Simulation summary

r2SCAN+U predicts that CuNiMnO4 (Imma) has a calculated minimum direct band gap of 0.93 eV.
HSE06 hybrid DFT gives monoclinic Se$_2$Cl$_2$ (diselenium dichloride) (P2$_1$/c, No. 14) a calculated energy gap of 3.05 eV.
r2SCAN with HSE06 band edges predicts that a V$_\text{Ba}$ center in monoclinic Sc$_2$BaSi$_3$O$_{10}$ (P2$_1$/m, No. 11) (growth conditions giving the lowest defect formation energy) (remark: further charges may be stable) has a formation energy at the VBM for charge state +1 of 4.09 eV, a formation energy at the VBM for charge state 0 of 5.02 eV, a formation energy at the VBM for charge state -1 of 5.41 eV and a formation energy at the VBM for charge state -2 of 7.41 eV.
r2SCAN meta-GGA gives rhombohedral NaMgAlS$_3$O$_{12}$ (R3c, No. 161) an energy above the convex hull of 8 meV/atom, an E$_{coh}$ of 4.78 eV/atom and a mass density of 2.75 g/cc.
r2SCAN meta-GGA gives monoclinic RhAg$_3$F$_6$ (P2$_1$/c, No. 14) a m* of holes at 6° from the normal to (001) of 4.4 m_e, a hole eff. mass (b direction) of 8.6 m_e and a hole effective mass m$_h$* at 6° from [100] of 8.9 m_e.
r2SCAN meta-GGA predicts that monoclinic Zn$_2$Ba (C2/m, No. 12) has a mean Bader atomic volume of barium of 32.3 Å^3 and a mean Bader atomic volume of zinc of 26.3 Å^3.
r2SCAN with HSE06 band edges predicts that a La$_\text{Cu}$ center in monoclinic CuLaTeS (P2$_1$/c, No. 14) (growth conditions giving the lowest defect formation energy) (remark: further charges may be stable) has a defect formation energy E^f for a mid-gap Fermi level of 3.17 eV.
r2SCAN meta-GGA predicts that the (112) surface of tetragonal Ni$_4$ScLuB$_4$C$_2$ (P4/mmm, No. 123) (non-spin-polarized) has a surface energy per unit area of 1.78 J/m2.
HSE06 + SOC predicts that In0.3125Ga0.6875P/Al0.3125Ga0.6875As on GaAs(110) has a ΔE$_c$ (Al$_{0.3125}$Ga$_{0.6875}$As relative to In$_{0.3125}$Ga$_{0.6875}$P) of 0.052 eV, a ΔE$_v$ (In$_{0.3125}$Ga$_{0.6875}$P relative to Al$_{0.3125}$Ga$_{0.6875}$As) of -0.257 eV, a calculated energy gap of In$_{0.3125}$Ga$_{0.6875}$P of 1.924 eV and a calculated energy gap of Al$_{0.3125}$Ga$_{0.6875}$As of 1.719 eV.
PBEsol+SOC gives tetrataenite (NiFe) (uniaxial strain ∥ [001]: -1.2%) an average DOS within approximately ±0.2 eV of the Fermi level of 0.646 states/eV per atom, a largest local magnetic moment (spin contribution) of 2.566 μ_B and a magnitude of the largest atomic orbital magnetic moment of 0.052 μ_B. In experiments on unstrained NiFe (alloy, Fm-3m), the ordered moment is 2.6 μB (for Fe, neutron diffuse scattering).
r2SCAN+rVV10 gives orthorhombic ordered Rb$_{0.5}$Li$_{0.5}$AgCl$_2$ (I222, No. 23) a hole effective mass along the a axis of 0.74 m_e, a hole eff. mass (b direction) of 0.83 m_e and an effective hole mass along the crystallographic c axis of 1.5 m_e.
HSE06 + SOC predicts that the interface of In$_x$Al$_{1-x}$N (x = 0.25) with In$_x$Ga$_{1-x}$N (x = 0.125), strained to GaN (0001) has a calculated energy gap of In$_{0.25}$Al$_{0.75}$N of 3.569 eV and a calculated energy gap of In$_{0.125}$Ga$_{0.875}$N of 2.746 eV.
HSE06 hybrid DFT predicts that tetragonal HgCdTe$_2$ (001) [zincblende (100)] with a tetragonal CdZnTe$_2$ (001) [zincblende (100)] overlayer, fit 2 (remark: not checked against measurements) has a ΔE$_v$ (CdZnTe$_2$ relative to HgCdTe$_2$) of -0.11 eV and a ΔE$_c$ (CdZnTe$_2$ relative to HgCdTe$_2$) of 0.97 eV.
r2SCAN+rVV10 gives amorphous zirconium tantalum oxide (Zr$_{0.9}$Ta$_{0.1}$O$_{2.05}$) (remark: a learned potential made the glass; this method failed its lab check; its conductivities tend to be low) a thermal conductivity at 100 K from Allen-Feldman theory of 0.473 W/(m·K), a thermal conductivity at 150 K from Allen-Feldman theory of 0.678 W/(m·K), a thermal conductivity at 200 K from Allen-Feldman theory of 0.825 W/(m·K), a thermal conductivity at 250 K from Allen-Feldman theory of 0.927 W/(m·K), a thermal conductivity at 400 K from Allen-Feldman theory of 1.09 W/(m·K) and a thermal conductivity at 500 K from Allen-Feldman theory of 1.14 W/(m·K).
r2SCAN meta-GGA gives monoclinic Ga$_4$SiO$_8$ (C2/m, No. 12) (T = 300 K) a phonon frequency below which 50% of the heat is carried for a grain size of 100 nm of 121 cm-1 and a phonon frequency below which 90% of the heat is carried for a grain size of 100 nm of 267 cm-1.
r2SCAN with HSE06 band edges predicts that Dy deposited on AlSb (110) (remark: this method failed a lab check: a barrier's change between two contacts on one III–V crystal; this method failed a lab check: a barrier's change between two nitrides or other such compounds on Si or Ge; 4f levels left out) has an n-type Schottky barrier height of 0.66 eV and a p-type Schottky barrier height of 0.92 eV.
r2SCAN+rVV10 gives La4Se3S (Cmmm) a real part of the relative permittivity at 633 nm of -2.0 and an imaginary permittivity ε″ at 633 nm of 2.2.
r2SCAN meta-GGA gives orthorhombic PtNbTa$_6$ (Amm2, No. 38) a real part of the relative permittivity at 633 nm of -11 and an imaginary permittivity ε″ at 633 nm of 25.
r2SCAN+U predicts that triclinic FeMg$_7$Si$_4$O$_{16}$ (P$\bar{1}$, No. 2) has a second-order elastic constant C$_{24}$ of -0.6 GPa, a second-order elastic constant C$_{25}$ of -0.7 GPa, a second-order elastic constant C$_{26}$ of -1.7 GPa, a second-order elastic constant C$_{34}$ of 0.7 GPa, a second-order elastic constant C$_{35}$ of 1.3 GPa and a second-order elastic constant C$_{36}$ of -1.1 GPa.
r2SCAN meta-GGA predicts that the (01$\bar{1}$1) surface of trigonal WSc$_2$O$_6$ (P321, No. 150) has a surface energy per unit area of 1.09 J/m2.
r2SCAN meta-GGA predicts that zeolite SSZ-24 (silica) (P6/mcc, No. 192) has an electron density-of-states effective mass of 0.66 m_e, a N$_c$ at 300 K of 1.3e+19 cm^-3, an energy distance from the lowest conduction band to the next of 0.75 eV, a hole effective mass m$_h$* of 2.9 m_e, a m$_{dh}$* of 6.1 m_e and a N$_v$ at 300 K of 3.8e+20 cm^-3.
r2SCAN meta-GGA predicts that the (001) surface of CaBi2O5 (Cmcm) (ending in half a plane of CaO over O) has a surface energy per unit area of 0.39 J/m2.
r2SCAN meta-GGA gives Tb2Ru2O7 (Fd-3m) a first moment of the normalized terbium partial phonon density of states of 126 cm-1, a first moment of the normalized ruthenium partial phonon density of states of 245 cm-1 and a first moment of the normalized oxygen partial phonon density of states of 440 cm-1.
DFT (PBEsol) predicts that monoclinic W$_2$TiCN$_2$ (Cm, No. 8) has a bulk modulus B of 372 GPa.